Calculated properties

[DFT (r2SCAN)] WO3 (Pm-3m): energy above the hull (EAH) = 45 meV atom⁻¹, cohesive energy = 6.39 eV/atom, density = 7.04 g/cm³, spin-orbit-corrected formation energy per atom = -2.253 eV/atom; vs lab value: formation enthalpy = -843 kJ/mol (ReO3 type); WO3 (P21/c): cohesive energy = 2439.8 kJ/mol (enthalpy of atomisation at 298.15 K), density = 7.16 g/cm³ (specific gravity)
[r2SCAN+U] Rb2U3NbO12 (C2/m): energy above the hull (EAH) = 44 meV atom⁻¹, density = 5.85 g/cm³
[r2SCAN+rVV10] NpAc2K2S6 (C2/m): energy above the hull (EAH) = 85 meV atom⁻¹, cohesive energy = 5.05 eV/atom, density = 4.57 g/cm³, spin-orbit-corrected formation energy per atom = -2.054 eV/atom
[DFT (r2SCAN)] CoBaLiH6 (P312): energy above the hull (EAH) = 59 meV atom⁻¹, cohesive energy = 2.88 eV/atom, density = 3.45 g/cm³
[DFT (r2SCAN)] MgTe6O13 (R-3): energy above the hull (EAH) = 1 meV atom⁻¹, cohesive energy = 3.89 eV/atom, density = 5.76 g/cm³, spin-orbit-corrected formation energy per atom = -1.261 eV/atom; vs lab value: formation enthalpy = -2526 kJ/mol, or -1.309 eV per atom (at 298 K, by acid-solution calorimetry)
[DFT (r2SCAN)] Li2PbPuS4 (P2/m): energy above the hull (EAH) = 42 meV atom⁻¹, cohesive energy = 4.01 eV/atom, density = 5.64 g/cm³, spin-orbit-corrected formation energy per atom = -1.340 eV/atom
[r2SCAN+rVV10] ordered Mg0.5Zn0.5Po (I-42d): energy above the hull (EAH) = 15 meV atom⁻¹, cohesive energy = 2.58 eV/atom, density = 6.25 g/cm³, spin-orbit-corrected formation energy per atom = -0.384 eV/atom
[r2SCAN+rVV10] RbLiGeBr4 (P21/m): energy above the hull (EAH) = 50 meV atom⁻¹, cohesive energy = 3.07 eV/atom, density = 3.76 g/cm³